| compound | space group | case | functional | electrical resistivity at 300 K [micro-ohm cm] | measured |
|---|---|---|---|---|---|
| Na | P63/mmc | - | r2SCAN | 3 | Na (Im-3m): resistivity 4.2 μΩ cm (273 K, printed as conductivity) |
| β-elemental tin | - | - | PBEsol | 10 | resistivity 12 μΩ cm (metallic) |
| epsilon-Ti2N | P42/mnm | - | r2SCAN | 24 | - |
| L12 ScGa3 | Pm-3m | - | PBEsol | 12 | - |
| InCdPt | F-43m | - | PBEsol | 5 | - |
| WNb | P4/mmm | 3 + 3 superlattice | PBEsol | 7 | - |
| Ti2ZnAl5 | I4/mmm | - | r2SCAN | 11 | - |
| TaWSi4 | Cmmm | - | PBEsol | 12 | - |
| γ-titanium monoaluminide | - | - | r2SCAN | 17 | TiAl (phase not stated): resistivity 48.5 μΩ cm (fused sample) |
| Cr3Si-type Nb3Sb | - | -1.2% uniaxial strain along [001] | PBEsol | 62 | unstrained Nb3Sb (Pm-3n): resistivity 72 μΩ cm (single crystal, 300 K, four-probe ac) |
| LaZn | Pm-3m | on the lattice of MgLa | PBEsol | 65 | - |
| iridium(IV) oxide (IrO2) | P42/mnm | - | PBEsol | 8 | resistivity 50 μΩ cm (300 K) |